Lattice constant c, by material and method

hexagonal Pd2Ge (P-62m)
- calculated, DFT-HSE06: 3.464 Å
- calculated, PBE0: 3.473 Å
- calculated, DFT-PBEsol: 3.406 Å
- measured: 3.408 Å (Fe2P type)

α-Al2O3 (R-3c)
- calculated, DFT-r2SCAN: 12.99 Å
- calculated, PBE0: 12.98 Å
- calculated, DFT (LDA): 12.89 Å
- measured: 12.99 Å (corundum, room temperature or extrapolated to static limit)
- measured: 12.97 Å (rhombohedral, hexagonal cell)
- measured: 12.991 Å (α)

KAuF6 (R-3m)
- calculated, DFT-r2SCAN: 7.256 Å
- calculated, DFT-PBEsol: 7.28 Å
- measured: 7.315 Å (single crystal, single-crystal X-ray diffraction)

T′-La2PdO4
- calculated, DFT-PBEsol: 12.46 Å
- calculated, DFT-PBE: 13.12 Å
- calculated, DFT-r2SCAN: 12.56 Å
- measured: 12.62 Å (diffraction)

NaAl11O17 (P63/mmc)
- calculated, DFT-HSE06: 22.57 Å
- calculated, PBE0: 22.57 Å
- calculated, DFT-PBEsol: 22.63 Å
- measured: 22.45 Å (β-alumina)
- measured: 22.6 Å (β-alumina)
- measured: 22.5 Å (β-Al2O3)

U2RuC2 (I4/mmm)
- calculated, DFT-PBEsol: 12.31 Å
- measured: 12.57 Å (filled MoSi2 type)

K2HgO2 (I4/mmm)
- calculated, DFT-PBE: 14.14 Å
- calculated, DFT-PBEsol: 13.95 Å
- calculated, DFT-r2SCAN: 14.04 Å
- measured: 13.974 Å (diffraction)
- measured: 13.88 Å (diffraction)

Bi-2212 (Bi2Sr2CaCu2O8) (I4/mmm)
- calculated, PBE+D3(BJ): 30.97 Å
- measured: 31 Å (80 K phase (2212), single crystal, approximate, grown from Bi:Sr:Ca:Cu = 1.75:2:1:2 starting mixture, X-ray diffraction)
- measured: 30.9 Å (2212, single crystal)
- measured: 30.6 Å (2212, single crystal, measured cations Bi:Sr:Ca:Cu 33:30:15:29, oxygen content not determined, X-ray diffraction)
- measured: 30.7 Å (Bi2212)